Formula & Space group & System & Method & Remark & Result & experiment \\
\hline
monoclinic GeO2 & Cc & - & r2SCAN meta-GGA & - & min. optical phonon freq. at Γ (imag. as negative) 33.12 cm-1; average electronic part of the relative permittivity 2.612; directionally averaged long-wavelength refractive index 1.616 & GeO2 (P42/mnm): electronic permittivity 4.4 (along c); GeO2 (amorphous): refractive index 1.6176 (at 486 nm) \\
β-MnB & - & - & PBEsol+DMFT & - & largest screened d-shell local moment in the paramagnetic phase 1.246 μ_B; largest instantaneous d-shell magnetic moment 2.241 μ_B; quasiparticle mass enhancement factor m*/mb 2.973 & - \\
orthorhombic ZrMoSi & Pmmn & - & r2SCAN meta-GGA & - & Mo quadrupolar coupling constant CQ (absolute value) 3.05 MHz; highest-frequency Mo NQR line 0.876 MHz; electric field gradient Vzz at Si 1.81 ×10²¹ V/m²; EFG asymmetry parameter η at the Si site 0.49 & - \\
tetragonal Zr4NbN4 & I4/m & - & r2SCAN meta-GGA & - & DOS within ~0.2 eV of EF 0.315 states/eV per atom & - \\
monoclinic Cr3SnO8 & P2 & - & PET-OMat-S (machine-learned potential) & - & average volume per atom 10.6 A^3/atom & - \\
hexagonal YRu2Cd3 & P6/mmm & - & PBEsol+DMFT & - & largest screened d-shell local moment in the paramagnetic phase 0.309 μ_B; largest instantaneous d-shell magnetic moment 1.495 μ_B; quasiparticle mass enhancement factor m*/mb 1.281 & - \\
B2 NiMn & Pm-3m & - & r2SCAN+SOC & - & magnetization M 2.38 μB/atom & - \\
cubic Rh2CuGa & Fm-3m & - & HSE06 hybrid DFT & - & DOS within ~0.2 eV of EF 0.459 states/eV per atom; average band velocity magnitude at EF 7.394 10⁵ m/s & - \\
WMo2Br12 & P-31m & - & r2SCAN+U+rVV10 shifted to the HSE06 gap & - & long-wavelength refractive index 2.56; ε_inf 6.57; n(589 nm) 2.43; optical anisotropy Δn in the long-wavelength limit 0.047; optical anisotropy Δn (589 nm) 0.198; optical absorption edge at 1 μm⁻¹ (direct transitions only) 1.32 eV & - \\
amorphous Si90Zr10 oxynitride with 76% N & - & - & r2SCAN+rVV10 & a learned potential made the glass; this method failed its lab check; its conductivities tend to be low & AF thermal conductivity at 100 K 0.428 W m⁻¹ K⁻¹; AF thermal conductivity at 150 K 0.685 W m⁻¹ K⁻¹; AF thermal conductivity at 200 K 0.887 W m⁻¹ K⁻¹; AF thermal conductivity at 250 K 1.04 W m⁻¹ K⁻¹; AF thermal conductivity at 400 K 1.32 W m⁻¹ K⁻¹; AF thermal conductivity at 500 K 1.41 W m⁻¹ K⁻¹ & - \\
tetragonal ThOSe & P4/nmm & Th self-interstitial, in the growth environment that most promotes this defect & r2SCAN with HSE06 band edges & further charges may be stable & charge-state +4 formation energy (EF at the VB maximum) 2.29 eV; charge-state +3 formation energy (EF at the VB maximum) 3.46 eV; charge-state +2 formation energy (EF at the VB maximum) 4.90 eV & - \\
monoclinic C9H18O5 & P21 & - & r2SCAN+rVV10 & - & effective mass of electrons 1.80 m0 & - \\
hexagonal HfPtGa & P-62m & - & r2SCAN meta-GGA & - & number of 4p electrons per gallium atom in filled states 2.5; band center ε_4p − EF of occupied Ga states -3.64 eV & - \\
triclinic Ni2Ti3V(PO4)6 & P1 & - & r2SCAN+U & - & formation energy relative to the convex hull 19 meV/atom; mass density 3.38 g/cm^3 & - \\
Ba3Sr2In3 & Immm & - & r2SCAN meta-GGA & - & incompressibility 19 GPa & - \\
monoclinic C18H18Br2N2 & P21/c & missing C atom & DD-RSH-CAM & further charges may be stable & acceptor level (-/0) above Ev 3.83 eV; acceptor level (-/0) below Ec 1.92 eV; double acceptor level (2-/-) above Ev 4.92 eV; double acceptor level (2-/-) below Ec 0.83 eV & - \\
orthorhombic Pd6Ag5Au & Cmmm & - & r2SCAN meta-GGA & - & ε′(633 nm) -6.1; imaginary part of the dielectric constant at a wavelength of 633 nm 14 & - \\
TaMnRu2 & P4/mmm & - & r2SCAN+SOC & - & magneto-crystalline anisotropy energy density K_MCA 0.90 MJ/m³ & - \\
orthorhombic MnIr3 & Pmmm & - & r2SCAN+SOC & - & mL(Mn) with spins along the a direction 0.081 μ_B; orbital magnetic moment of manganese with spins along c 0.071 μ_B & - \\
Ta3Zn & Pm-3n & - & revTPSS & - & DOS within ~0.4 eV of EF 1.226 states/eV per atom & - \\
cubic Fe4GeSi3 & Im-3m & - & DFT (PBEsol) & - & heat of formation -0.46 eV/atom & - \\
Pb2In2O5 & P4/mmm & on the lattice of Ba2In2O5 & SCAN+rVV10 & - & theoretical electronic band gap 1.27 eV & - \\
orthorhombic CsBa2UO5 & Immm & - & r2SCAN+U & - & heat of formation -3.09 eV/atom & - \\
tetragonal Sc2Ir5ZnB2 & P4/mbm & - & r2SCAN meta-GGA & - & ħω_p (intraband, unscreened) 3.07 eV; lowest principal unscreened plasma frequency 2.51 eV; energy of the lowest plasmon mode 22.58 eV; solar absorptance αs (opaque) 50 %; light transmittance τv of a 10 nm layer 21 %; hyperbolic window width 0.00 eV & - \\
rhombohedral Cs3Ho3NpS8 & R-3m & - & HSE06 hybrid DFT & 4f levels left out & theoretical electronic band gap 2.83 eV & - \\
orthorhombic SrZnO2 & Pnma & - & r2SCAN meta-GGA & - & mass density 5.58 g/cm^3; decomposition energy (negative if stable) -13 meV/atom; cohesion energy 4.54 eV/atom & - \\
Li6Pd2Si & R-3m & - & derived from VASP (r2SCAN) and from the RPA on formation and cohesion (on r2SCAN's orbitals) & - & absolute difference between the RPA and DFT formation energies 0.018 eV/atom & - \\
K3OsNb2O6(BO3)2 & Amm2 & - & r2SCAN meta-GGA & - & heat of formation -2.41 eV/atom & - \\
LaMnRu & Imma & - & r2SCAN meta-GGA & - & ε′(633 nm) 1.3; imaginary part of the dielectric constant at a wavelength of 633 nm 25 & - \\
Zr10Al9C16 & P63/mmc & - & DFT (PBEsol) & - & mass density 5.30 g/cm^3; decomposition energy (negative if stable) 0 meV/atom; Fermi-level density of states 0.08 per eV per atom & - \\
GaAs(110) with an OsSb2(110) overlayer & - & - & r2SCAN+rVV10 with HSE06 band edges & - & valence band offset of the film with respect to the substrate -0.385 eV; conduction band offset of the film with respect to the substrate -0.806 eV & - \\
triclinic Ag2HgSnS2TeSe & P1 & - & DFT (PBEsol) & - & min. optical phonon freq. at Γ (imag. as negative) 22.97 cm-1 & - \\